Computed values

Task: estimate the r²SCAN with independent particles and G0W0's gap, at long wavelengths result for zinc-blende ZnS in F-43m (on the r2SCAN structure).
Answer: real part of the refractive index 2.24 and birefringence Δn 0.000
Experimentally, it has a refractive index of 2.36 (β, single crystal, at 600 nm). Experimentally, ZnS (wurtzite, P63mc) has a size of the birefringence of 0.004 (single crystal, at 1400 nm).

Task: estimate the PBE0 result for Nb4Ba5O15 in P-3m1 (remark: of the electrons alone, at long wavelengths).
Answer: real part of the refractive index 2.08 and birefringence Δn 0.120

Q: What does LDA give for gallium(III) phosphide (GaP) (remark: of the electrons alone, at long wavelengths)?
A: The real part of the refractive index is 3.26 and the birefringence Δn is 0.000.
In experiments on it, the refractive index is 3.02.

Task: estimate the revPBE+D3 result for delafossite copper(I) aluminate in R-3m (remark: of the electrons alone, at long wavelengths).
Answer: real part of the refractive index 2.38 and birefringence Δn 0.344

Task: estimate the RPBE result for rhombohedral bismuth(III) telluride in R-3m (remark: it relaxed far from the starting structure; of the electrons alone, at long wavelengths).
Answer: real part of the refractive index 3.82 and birefringence Δn 2.39
Experiment gives it a refractive index of 9.2 (single crystal, at 11000 nm, 118 K, infrared).

Q: What does PBE+D3 give for chalcopyrite ZGP in I-42d (remark: of the electrons alone, at long wavelengths)?
A: The real part of the refractive index is 3.45 and the birefringence Δn is 0.0444.
As measured, it has a refractive index of 3.1 (chalcopyrite, mid-infrared) and a size of the birefringence of 0.0397 (single crystal, long-infrared value).